crystal; symmetry; case; theory; remark; result; experimental value
AgFeV₂O₇; P1̄; -; r2SCAN+U; -; "mean Bader charge (Ag) 0.74 e; mean Bader charge (Fe) 2.02 e; mean Bader charge (V) 2.30 e; mean Bader charge (O) -1.05 e"; -
manganese(III) oxychloride; P2₁/m; -; r2SCAN+U+rVV10 shifted to the HSE06 gap; -; "theoretical onset above band gap 0.18 eV; onset of direct absorption at 10 per μm 2.92 eV; direct absorption at 589 nm 0.00 per μm; efficiency of an ideal solar cell 0.5 μm thick by direct absorption 14.1 %"; -
Li8NbO6; P-1; -; r2SCAN; -; "vibrational free energy (50 K) 76 meV/atom; vibrational free energy (100 K) 76 meV/atom; vibrational free energy (200 K) 71 meV/atom; vibrational free energy (298 K) 59 meV/atom; vibrational free energy (600 K) -11 meV/atom; vibrational free energy (1000 K) -157 meV/atom"; -
TiRh6Ge; P4/mmm; -; r2SCAN; -; "interband ε2 (0.5 eV) 59; interband ε2 (0.75 eV) 53; interband ε2 (1 eV) 59; interband ε2 (1.25 eV) 51; interband ε2 (1.5 eV) 48; interband ε2 (2 eV) 47"; -
caesium graphite; P6/mmm; -; r2SCAN; -; formation energy -0.1 eV per atom; CsC8 (phase not stated): formation enthalpy = -83.2 kJ/mol
HfTa₃N₆; P2₁/m; -; r2SCAN; -; "density 13.14 g/cm³; energy above competing phases 52 meV/atom; cohesive energy 7.27 eV/atom; states at Fermi level 0.13 per eV per atom"; -
Pb₃GeO₅ (101); P2₁; -; r2SCAN; -; surface ionization energy 5.5 eV; -
TaVRu; P4/nmm; 99Ru Mössbauer effect; r2SCAN; -; "isomer shift against Ru metal (Ru) 0.04 mm/s; quadrupole coupling (Ru) -0.14 mm/s; field gradient Vzz (Ru) -1.79 ×10²¹ V/m²; field gradient's asymmetry (Ru) 0.00"; -
C2H8Cl2N4NiS2; Cc; -; r2SCAN+rVV10; -; "electron density of states mass 19 m_e; effective density of conduction states at 300 K 2.2e+21 per cm³; distance to the next conduction band of its spin 0.00 eV; distance to the conduction bottom of the other spin 2.22 eV; hole mass 5.0 m_e; hole density of states mass 5.1 m_e"; -
Mg₂InUS₆; R3; -; r2SCAN; -; "sizes of spin moments (with spin-orbit coupling, U) 1.11 μB; net spin moment (with spin-orbit coupling) 0.94 μB per formula unit"; -
germanium ditelluride; P2₁/c; -; HSE06; -; theoretical band gap 0.5 eV; GeTe2 (amorphous): optical gap = 0.85 eV (film, as-deposited, 100 nm thick, Tauc plot)
Ba₂AuZn₃In₄; P4̄m2; -; r2SCAN; -; states at Fermi level with spin-orbit coupling 0.46 per eV per atom; -
Nb₄O₅; Cmmm; -; r2SCAN; -; bulk modulus 229 GPa; -
Nb₇B₄C₄ (001); Immm; -; BEEF-vdW, on RPBE's structures; -; "adsorption energy of H by BEEF-vdW 0.41 eV; adsorption energy of OH by BEEF-vdW -0.56 eV; adsorption energy of H less that of OH by BEEF-vdW 0.97 eV"; -
La2Ni3Si; P63/mmc; -; r2SCAN; -; "unscreened plasma energy of free electrons 2.24 eV; least unscreened plasma energy over polarisations 2.01 eV; lowest plasmon 13.63 eV; sunlight absorbed by an opaque piece 41 %; daylight through a 10 nm film 17 %; width of hyperbolic range 0.00 eV"; -
Na3Pb2TaSe6; C2/m; -; r2SCAN+rVV10; -; "mean Bader charge (Na) 0.86 e; mean Bader charge (Pb) 0.95 e; mean Bader charge (Ta) 2.00 e; mean Bader charge (Se) -1.08 e"; -
Ni₂PdP; Cmcm; -; r2SCAN, at 300 K with vibrations; -; volume at 300 K with vibrations by r2SCAN 11.99 Å³ per atom; -
RuGe; Pm-3m; -; LDA; -; density of states within about 0.4 eV of the Fermi level 0.236 states/eV per atom; -
C₂₂H₁₉NOSe; P1; pressurized to 2 GPa; rVV10; doubtful: the cell isn't fully relaxed; volume 9 Å³ per atom; C22H19NOSe (P1) at ambient pressure: volume = 10.32 Å³/atom (100 K, diffraction)
MoC(101̄0) on a Be(0001) substrate; -; -; r2SCAN+rVV10; -; "work of separation 4.57 J/m²; shortest distance across 1.72 Å; contact potential -0.0790 eV"; -
ordered Hg₀.₂₅Zn₀.₇₅S (112̄0); P3m1; 9.6 Å thick film; HSE06; -; theoretical smallest direct gap 2.649 eV; -
Ba₂MgBiAs; Cmc2₁; -; HSE06; -; "theoretical least direct gap 0.78 eV; theoretical band gap with spin-orbit coupling 0.53 eV; theoretical least direct gap with spin-orbit coupling 0.55 eV"; -
Pt₅Cu₂Ga; Pbam; Pd(Cu), site fraction 1/8; PET-OMAD-S (machine-learned potential); -; substitution energy 0.3 eV; -
Ba₃Ti₃O₈; P1̄; -; r2SCAN+U; -; "elastic constant (C24) -21.4 GPa; elastic constant (C25) -3.0 GPa; elastic constant (C26) 1.7 GPa; elastic constant (C34) -18.2 GPa; elastic constant (C35) -2.5 GPa; elastic constant (C36) 3.8 GPa"; -
rhombohedral Bi2Te3; R-3m; -; r2SCAN+rVV10; -; "mean linear thermal expansion at 300 K 13.3 ppm/K; mean linear thermal expansion from 300 to 1000 K 13.4 ppm/K; fully quasi harmonic thermal expansion at 300 K 15.1 ppm/K; mean Gruneisen parameter at 300 K 0.93; thermal pressure at 300 K 1.1 MPa/K; zero point swelling 0.23 % of volume"; linear thermal expansion coefficient = 16 10⁻⁶/K (tetradymite, 300 K), Grüneisen parameter = 1.5 (polycrystal, 295 K, thermodynamic)
GeSb₂Se₄; R3m; -; r2SCAN+rVV10; -; "electrons per atom (filled shells, Se 4p) 4.4; band centre from the valence band top (filled shells, Se 4p) -3.44 eV"; -
manganese distannide; I4/mcm; -; r2SCAN; -; resistivity times mean free path along worst axis 26.5 ×10⁻¹⁶ Ω m²; -
Y₆Si₅; Ibam; -; r2SCAN; -; "colour CIELAB (L*) 74; colour CIELAB (a*) 2; colour CIELAB (b*) -1; colour CIELAB (C*) 2"; -
NiIr3Sb12; R-3; -; r2SCAN+rVV10; -; "field gradient Vzz (Ni) -1.34 ×10²¹ V/m²; field gradient's asymmetry (Ni) 0.00; quadrupole coupling size (Ni) 5.24 MHz; highest NQR line (Ni) 2.62 MHz"; -
ordered Ga₁.₅In₀.₅S₃; R3; -; r2SCAN; doubtful; static dielectric constant 25; -
CaGa2As2; R-3m; at 600 K; r2SCAN; -; "lattice thermal conductivity 3.8 W/(m K); isotopically pure lattice thermal conductivity 3.8 W/(m K); lattice thermal conductivity in 100 nm grains 3.0 W/(m K); lattice thermal diffusivity 2.1 mm²/s; isochoric heat capacity 1.78 MJ/(m³ K); heat capacity weighted anharmonic linewidth percent of frequency 2.4"; -
Nb₅V₅Ge₆; Amm2; -; r2SCAN; -; states at the Fermi level 0.54 per eV per atom; -